{"compound": "SnCa2GeN4", "space_group": "Pmn2_1", "method": "r2SCAN", "r2SCAN gap without the coupling [eV]": 1.29}
{"compound": "LiBiUS4", "space_group": "Imma", "method": "r²SCAN+rVV10", "sizes of spin moments (with spin-orbit coupling, U) [μB]": 1.80}
{"compound": "KBSe4", "space_group": "C2/c", "method": "r²SCAN+rVV10", "electron density of states mass [m_e]": 1.4, "effective density of conduction states at 300 K [per cm³]": 4.2e+19, "distance to the next conduction band [eV]": 0.45, "hole mass [m_e]": 1.2, "hole density of states mass [m_e]": 1.5, "effective density of valence states at 300 K [per cm³]": 4.7e+19}
{"compound": "cubic BAs", "space_group": "F-43m", "method": "r2SCAN", "largest shear thickness coupling k2 [%]": 0.3, "largest clamped film e31f [C/m²]": 0.19, "largest harvesting figure [GPa]": 0.4}
{"compound": "Ti2Rh2Au", "space_group": "P4/mbm", "method": "r2SCAN", "plasma frequency [eV]": 3.77, "rms Fermi velocity [×10⁵ m/s]": 3.61, "resistivity times mean free path [×10⁻¹⁶ Ω m²]": 13.6, "lowest plasma frequency [eV]": 3.56, "highest plasma frequency [eV]": 4.16, "resistivity times mean free path along best axis [×10⁻¹⁶ Ω m²]": 11.2}
{"compound": "Sn4CdZnO6", "space_group": "Pm", "system": "at 2.5 GPa", "method": "PBEsol", "volume [Å³/atom]": 16}
{"compound": "BiLaO4", "space_group": "P2_1/c", "method": "r2SCAN", "volume [Å³/atom]": 15}
{"compound": "AgS4", "space_group": "C2/m", "method": "r²SCAN+rVV10", "volume [Å³/atom]": 24}
{"compound": "GaPtFeTi", "space_group": "F-43m", "method": "r²SCAN + spin-orbit coupling", "orbital moments (spins along c, Pt) [μB]": 0.025}
{"compound": "La3Y2Se6", "space_group": "R-3m", "method": "r²SCAN+rVV10", "states at the Fermi level [per eV per atom]": 0.39}
{"compound": "CuCaSb", "space_group": "P6_3/mmc", "method": "r²SCAN + spin-orbit coupling", "remark": "The undoped crystal's own electrons and holes change the coefficient by 10 μV/K or more up to 10¹⁹ per cm³ at 300 K, up to 10²⁰ at 600 K and up to 10²⁰ at 900 K, and the second set's often at heavier doping and lower temperature too. Those values, of which some even have their sign reversed, hang on the overlap, and on giving electrons and holes the same relaxation time. r2SCAN can close a real gap. HSE06 gives these bands a gap of 0.11 eV", "undoped Seebeck coefficient (a, 300 K) [μV/K]": -33, "undoped Seebeck coefficient (a, 600 K) [μV/K]": -10, "undoped Seebeck coefficient (c, 300 K) [μV/K]": -117, "undoped Seebeck coefficient (c, 600 K) [μV/K]": -123, "undoped Seebeck coefficient (c, 900 K) [μV/K]": -132}
{"compound": "PtBa3O4", "space_group": "I4/mmm", "method": "r²SCAN shifted to the HSE06 gap", "refractive index at 589 nm (across c)": 2.32, "refractive index at 589 nm (along c)": 2.17}
{"compound": "SnMgBa3", "space_group": "P2_1/c", "method": "r2SCAN", "nearest neighbours (Mg–Sn) [Å]": 3.04, "nearest neighbours (Ba–Sn) [Å]": 3.54}
{"compound": "CaZnSi", "space_group": "P63/mmc", "method": "r2SCAN", "unscreened plasma energy of free electrons [eV]": 1.56, "least unscreened plasma energy over polarisations [eV]": 1.21, "lowest plasmon [eV]": 13.71, "sunlight absorbed by an opaque piece [%]": 50, "daylight through a 10 nm film [%]": 18, "width of hyperbolic range [eV]": 0.00}
{"compound": "Bi3ScS6", "space_group": "P2_1/m", "system": "(010)-oriented surface, 7.7 Å film", "method": "PBEsol", "mean distance to the nearest neighbour [Å]": 2.558, "distance between the film's outermost nuclei [Å]": 6.780, "shortest distance between two atoms [Å]": 2.414}
{"compound": "NaH3NBr", "space_group": "P21", "method": "OFR2", "remark": "doubtful: it includes the strain energy of another functional's geometry", "formation energy [eV/atom]": -0.8}
{"compound": "ordered Ge0.5Si0.5O2", "space_group": "I-4", "method": "r2SCAN", "field gradient Vzz (O) [×10²¹ V/m²]": 10.9, "field gradient's asymmetry (O)": 0.33, "quadrupole coupling size (O) [MHz]": 6.77, "highest NQR line (O) [MHz]": 1.99}
{"compound": "hexagonal LaBr3", "space_group": "P63/m", "experimental value": "LaBr3 (P63/m): refractive index = 2.05 (Ce-doped)", "method": "r²SCAN+rVV10 shifted to the HSE06 gap", "refractive index at 589 nm (across c)": 2.06, "refractive index at 589 nm (along c)": 2.11}
{"compound": "Ca3SbP", "space_group": "C2/m", "method": "r²SCAN+rVV10", "volume [Å³/atom]": 28}
{"compound": "RhNb2S6", "space_group": "C2/m", "method": "r²SCAN+rVV10", "nearest neighbours (Rh–S) [Å]": 2.31, "nearest neighbours (Nb–S) [Å]": 2.47}
{"compound": "4H-SnS2", "system": "-1.2% uniaxial strain along [11-20]", "experimental value": "unstrained SnS2 (4-layer polytype, P63mc): band gap = 2.22 eV (optical absorption)", "method": "HSE06+D3(BJ)", "calculated band gap [eV]": 2.1}
{"compound": "K3Ce3UTe8", "space_group": "R-3m", "method": "r²SCAN+rVV10", "formation energy [eV/atom]": -1.5}
{"compound": "Zr3CuAl3Ge2", "space_group": "P-62m", "method": "PET-MAD-S 1.6 (machine-learned potential)", "lowest optical phonon at the zone centre (negative if imaginary) [cm⁻¹]": 106.9}
{"compound": "Ga3Nb4Ta2C3", "space_group": "C2/c", "method": "r2SCAN", "electrons per atom (filled shells, Ta 5d)": 3.9, "band centre from the Fermi level (filled shells, Ta 5d) [eV]": -3.54, "electrons per atom (filled shells, Nb 4d)": 4.1, "band centre from the Fermi level (filled shells, Nb 4d) [eV]": -3.35, "electrons per atom (filled shells, Ga 4s)": 1.1, "band centre from the Fermi level (filled shells, Ga 4s) [eV]": -6.64}